| Crystal | Space group | Method | Result | measured |
|---|---|---|---|---|
| Zr2Pd2AlSb | I-42d, #122 | r²SCAN | quadrupole coupling size (Al) 0.628 MHz; highest NQR line (Al) 0.189 MHz; field gradient Vzz (Sb) 1.60 ×10²¹ V/m²; field gradient's asymmetry (Sb) 0.00; quadrupole coupling size (Sb) 21.0 MHz; highest NQR line (Sb) 6.30 MHz | - |
| Mn4FeGe3 | P-31m | r²SCAN | net moment 1.9 μB/atom | Mn0.8Fe0.2Ge0.6 (alloy, P63/mcm): saturation moment per atom = 1.469 μB (saturation moment per metal atom) |
| KReF6 | Fm-3m, #225 | PET-OMat-S (machine-learned potential) | volume 24 Å³/atom | - |
| BaMoF6 | R-3m, #166 | PET-OMat-S (machine-learned potential) | volume 16 Å³/atom | - |